Ni₈Ca [I4/mmm, No. 139], point defect v_Ni⁰ (next to 1 Ca and 11 Ni), Ca-rich environment, 27 atoms per supercell by r2SCAN -> E_f 0.98 eV
IrSi on GaSb(001) by r2SCAN -> energy per unit interface area 1.06 J/m^2
USe₂Br₂ [C2/m, No. 12] by r²SCAN+rVV10 -> energy separation to the next valence band of the same spin 0.00 eV
Na2PtO2 [Immm], holes by r²SCAN with spin–orbit coupling -> peak thermoelectric power factor per relaxation time at room temperature 36 ×10¹⁰ W/(m K² s), peak thermoelectric power factor per relaxation time at 600 K 57 ×10¹⁰ W/(m K² s), peak thermoelectric power factor per relaxation time at 900 K 63 ×10¹⁰ W/(m K² s)
BiYTe₃(001) surface [Fddd, No. 70] by r2SCAN -> surface ionisation energy 5.26 eV
B20 AlPd by r2SCAN -> calculated energy gap 0.00 eV
In₄Ba₅Te₄S₇ [Imm2, No. 44] by revTPSS -> cell parameter a 4.404 Å, b 39.161 Å, c-axis lattice parameter 7.385 Å [measured: a = 4.376, b = 39.11, c = 7.345 Å (293 K, diffraction, on the paper's own axes)]
Gd₃CCl₃ [I4₁32, No. 214] by r2SCAN -> phonon band centre 179 1/cm, Debye temperature from the mean lattice vibrational frequency 343 K, max. phononic bandgap width 103 1/cm, zero-point vibrational energy (ZPVE) 33.2 meV/atom, specific heat capacity at constant volume cV (T = 298 K) 0.275 J g⁻¹ K⁻¹
Sr₃P₂ [I-42d, No. 122] by Boltzmann equation in r²SCAN+rVV10 -> off-diagonal share of the lattice thermal conductivity at room temperature from r2SCAN Boltzmann transport 22.60 %, r2SCAN Boltzmann-transport lattice thermal conductivity anisotropy (highest/lowest direction) at room temperature 1.04, lowest directional κL at room temperature (r2SCAN, phonon BTE) 1.34 W/(m K), r2SCAN BTE mode-averaged phonon linewidth normalized by frequency at room temperature 2.69 %, Tr(κL)/3 at room temperature from DFT (r2SCAN) and the Boltzmann transport equation 1.35 W/(m K)
cubic perovskite RbGeI₃ by AFQMC on cohesion (with the RPA's size correction) -> auxiliary-field QMC cohesive energy E_coh 2.598 eV/atom, correlation share of E_coh 46 %
Ba₃V₂O₁₈P₄ [P-1, No. 2], point defect C_O, Wyckoff 2i, x = 0.05, y = 0.48, z = 0.13, at equilibrium with the decomposition phases by r²SCAN with HSE06 band edges (remark: further charges may be stable) -> defect formation energy E^f for a mid-gap Fermi level 4.88 eV
LiLa2WO6 [P21/c] by r²SCAN+U -> W–O nearest-neighbor distance 1.97 Å, Li–O nearest-neighbor distance 2.12 Å, La–O nearest-neighbor distance 2.39 Å
a-Si₀.₁₀₈C₀.₈₉₂:H (26 at.% H, ρ = 2.274 g/cm³) by r²SCAN+rVV10 (remark: a learned potential made the glass; this method failed its lab check; its conductivities tend to be low) -> Allen-Feldman thermal conductivity at room temperature 1.16 W/(m K), thermal diffusivity (300 K) 0.607 mm²/s
Mg₂SnPb₂Se₅ [I4mm, No. 107] by PBEsol -> effective mass of electrons 0.11 m_e
NpU₂Na₃S₆ [C2/m, No. 12] by HSE06 -> calculated energy gap 0.36 eV
BiAgP₂Se₆ [R-3, No. 148] by revPBE (remark: it relaxed far from the starting structure) -> formation energy from the elements -0.18 eV/atom
SnAgBaNaSe₄ [I-4, No. 82] by r²SCAN with spin–orbit coupling -> valence-band spin splitting 5 meV, valence-band spin-splitting strength αv 0.16 eV Å, conduction-band spin splitting Δc 0.00 meV
Rb₃TaO₈ [I-42m, No. 121] by r2SCAN -> ⟨V_Bader⟩(Rb) 25.3 Å³, ⟨V_Bader⟩(Ta) 9.0 Å³, ⟨V_Bader⟩(O) 14.5 Å³
Nb₃Ge₅ [Immm, No. 71] by r2SCAN -> crystal density 7.97 g cm⁻³, energy relative to competing phases 64 meV/atom, cohesive energy Ec 5.13 eV/atom, total density of states (TDOS) at EF 0.33 per eV per atom
Na3CuAs3 [C2/m] by r2SCAN -> interband ε2 averaged over 800–2500 nm 6.1
PbSn4Se5 [C2/m] by PBEsol (remark: without LO-TO splitting) -> top zone-centre optical mode 140 1/cm
Mg₂CaH₆ [P4/mmm, No. 123], +2.4% (110) biaxial strain, out-of-plane dimension fixed by PBEsol -> lowest zone-centre optic mode frequency (negative when imaginary) 121.7 1/cm, average electronic part of the relative permittivity 4.020, long-wavelength index of refraction (isotropic average) 2.005
Zn₄NiY [R3m, No. 160], lattice fixed to that of YPdZn₄ by PBEsol -> lowest zone-centre optic mode frequency (negative when imaginary) 66.68 1/cm
ScY₃Si₃ [Pmc2₁, No. 26] by r2SCAN -> volume 22.4 Å3/atom